DFT results

Nd5Ge3C(10-11) (P6_3/mcm, #193) was studied in r2SCAN (remark: perhaps lowered by a distortion), where its surface energy σ equals 1.0 J/m2.
Within r2SCAN shifted to the HSE06 gap with spin–orbit coupling, SrBi2S4 (R-3m) is found to have a calculated energy difference ΔE (absorption onset minus band gap) of 0.10 eV, an optical absorption edge at 10 μm⁻¹ (direct transitions only) of 2.06 eV, a direct absorption coefficient at 589 nm of 13 per μm and a maximum theoretical PV efficiency for a 0.5-micrometer-thick absorber (direct absorption only) of 29.5 %.
Sr3Cu3(PO4)4 (C2/c, #15) was studied in r2SCAN+U, where its volume equals 13 Å^3/atom.
Within r2SCAN, PtScTaO6 (P4_2nm, #102) (remark: signs depend on the cell's orientation) is found to have a piezoelectric charge coefficient d15 of -4.1 pC/N, a piezoelectric charge coefficient d31 of -1.7 pC/N and a piezoelectric charge coefficient d33 of 1.5 pC/N.
Within r2SCAN, Ba2PtIrO6 (C2/m) is found to have a distance to the convex hull of 53 meV/atom, a cohesive energy E_c of 5.12 eV per atom and a volumetric mass density of 8.49 g/cm³.
VSeCl (C2/m, #12) was studied in r2SCAN+rVV10, where its on-site magnetic moment m_V equals 1.84 μB and its on-site magnetic moment m_Se equals -0.13 μB.
Within r2SCAN, Ta2Ge (I4/mcm, #140) is found to have a calculated E_gap of 0.0 eV. Experiment gives Ta2Ge (phase not stated) a band gap of 0 eV (a metal, no gap).
Within TM, Rb2NaNbO4 (I-42m, #121) is found to have an E_form of -2.1 eV per atom.
Within r2SCAN, Ca2Ni2Ge3 (Cmcm, #63) is found to have a V_zz(Ni) of -2.52 ×10²¹ V/m², a quadrupole asymmetry parameter for nickel of 0.21, an absolute value of eQV_zz/h at the nickel nucleus of 9.86 MHz and a highest NQR transition frequency for Ni of 4.97 MHz.
Y2CoPtB (P4/mmm, #123) ((110) plane strained biaxially by -1.5%) was studied in MACE-MPA-0 (machine-learned potential), where its lowest zone-center optical phonon frequency (negative if imaginary) equals -53.32 cm-1.
Im-3m Fe(111) on P63/mmc InSe(0001) was studied in r2SCAN+rVV10, where its shortest interatomic distance across the interface equals 2.47 Å and its potential step due to the interface dipole equals -0.84 eV.
Within r2SCAN+U, Cs3CeAc2O6 (C2/m, #12) is found to have a magnetization M of 0.1 Bohr magnetons per atom.
CuZn2AlSe4 (I-42m, #121) was studied in r2SCAN, where its electron density-of-states effective mass equals 0.14 m_0, its effective density of states in the conduction band at 300 K equals 1.3e+18 cm⁻³, its energy separation to the next conduction band equals 0.99 eV, its effective hole mass equals 1.0 m_0, its valence band DOS mass equals 1.1 m_0 and its effective density of states in the valence band at 300 K equals 2.9e+19 cm⁻³.
Within r2SCAN, the (001) surface of RhBi2 (P21/c) (ending in Bi over Bi and Rh) is found to have a mean in-plane tensile surface stress of 0.2 N/m.
MnSnTeO6 (P-31c, #163) was studied in r2SCAN+U, where its electron density-of-states effective mass equals 0.33 m_0, its effective density of states in the conduction band at 300 K equals 4.8e+18 cm⁻³, its separation between the lowest conduction band and the next one of the same spin equals 1.41 eV, its effective hole mass equals 16 m_0, its valence band DOS mass equals 20 m_0 and its effective density of states in the valence band at 300 K equals 2.3e+21 cm⁻³.
Within r2SCAN, TiW3 (Immm, #71) is found to have a superconducting gap parameter Δ of 0.026 meV, a London penetration depth λ_L of 40 nm, a ξ of 3000 nm, an electronic specific heat coefficient γ including electron-phonon enhancement of 9.8 mJ/(K² mol of formula units), a density of states at the Fermi level for both spins of 0.76 per eV per atom and a Drude plasma frequency of 5.8 eV.
Mn3Cr3O8 (C2/m, #12) was studied in r2SCAN+U, where its elastic modulus c46 equals 16.2 GPa.
Pt3RhCu2Al6 (I4mm) (+2% biaxial strain in the (001) plane) was studied in PBEsol, where its volume equals 14 Å^3/atom.
Within MVS, neutral antisite Co on the Ti sublattice (12-fold site) in Ti2NbCo3 (Imma, #74) (cell size N_atoms = 24) is found to have a density of electronic states g(E) within roughly 0.4 eV on either side of the Fermi level of 0.849 states/eV per atom, a spin polarization around the Fermi energy of -6.28 %, a total spin magnetic moment of the cell of 9.418 μB and a largest local spin magnetic moment μ_spin of 1.745 μB.
Within r2SCAN, YNiIrSi2 (I-4m2, #119) is found to have an Y 4d contribution to N(E_F) in states per eV per Y atom of 0.45, a Ni 3d contribution to N(E_F) in states per eV per Ni atom of 0.34, an Ir 5d contribution to N(E_F) in states per eV per Ir atom of 0.35 and a Si 3p contribution to N(E_F) in states per eV per Si atom of 0.18.
ScIn3C2S2 (R-3m, #166) was studied in r2SCAN, where its E_form equals -0.2 eV per atom.
Within HSE06, FeSi2 (Fm-3m, #225) (ε_biax = +3.6% in the (001) plane, all other strains zero) is found to have a calculated E_gap of 0.0 eV. When unstrained FeSi2 (orthorhombic β, Cmce) is measured, the band gap is 0.85 eV (298 K, direct).
Within r2SCAN+rVV10, Y6IrBi2 (P-62m) is found to have a 4d orbital population per Y atom (occupied states) of 2.0, a mean energy of the filled yttrium 4d states measured from the Fermi level of -1.91 eV, a 5d orbital population per Ir atom (occupied states) of 8.0, a mean energy of the filled iridium 5d states measured from the Fermi level of -2.72 eV, a 6s orbital population per Bi atom (occupied states) of 1.6 and a mean energy of the filled bismuth 6s states measured from the Fermi level of -11.44 eV.
Within HSE06, In5ICl4 (C2/m) is found to have a calculated E_gap of 1.3 eV.
Within r2SCAN+rVV10 with HSE06 band edges, a missing Se atom in Ag3VSe3S (R3m, #160) (in the growth regime where the defect forms most readily) (remark: further charges may be stable) is found to have a defect formation energy E^f for a mid-gap Fermi level of 1.51 eV.
Within vdW-DF-cx, TiTa3S8 (P2/m, #10) is found to have an E_form of -1.2 eV per atom.
CaCu2Zn9(321) (I4_1/amd, #141) was studied in r2SCAN, where its surface energy σ equals 1.2 J/m2.
Within r2SCAN+rVV10, the 119Sn Mössbauer resonance in RbSnI2Br (P2_1/m, #11) is found to have a Sn Mössbauer shift δ (w.r.t. CaSnO3 or SnO2) of 3.65 mm/s, a Mössbauer quadrupole splitting of tin of 0.81 mm/s, a V_zz(Sn) of -9.77 ×10²¹ V/m² and a quadrupole asymmetry parameter for tin of 0.10.
Within HSE06, holes in ErHCl (R-3m) is found to have a thermoelectric power (TEP) at 900 K with doping of 1e+18 per cubic centimetre of -33 μV K⁻¹, a thermoelectric power (TEP) at 900 K with doping of 1e+19 per cubic centimetre of -32 μV K⁻¹, a thermoelectric power (TEP) at 900 K with doping of 1e+20 per cubic centimetre of -28 μV K⁻¹ and a thermoelectric power (TEP) at 900 K with doping of 1e+21 per cubic centimetre of 16 μV K⁻¹.
Within r2SCAN+rVV10 and r2SCAN, MgHg2S3 (Imm2, #44) is found to have a strongest infrared line wavenumber of 203 cm-1, a maximum IR mode intensity of 479 km/mol, an IR intensity summed over all modes of 2230 km/mol and a frequency of the highest polar LO mode of 376 cm-1.
Within LDA, Zr3Ga2 (P4/mbm, #127) is found to have a volume of 19 Å^3/atom. In the lab, it shows a volume of 19.94 Å³/atom (diffraction).
Within r2SCAN, ScFeIr (Imma, #74) is found to have a worst-axis resistivity scaling figure of merit ρ_0 × λ of 15.1 ×10⁻¹⁶ Ω m² and a charge-current spin polarization P_j of 14 %.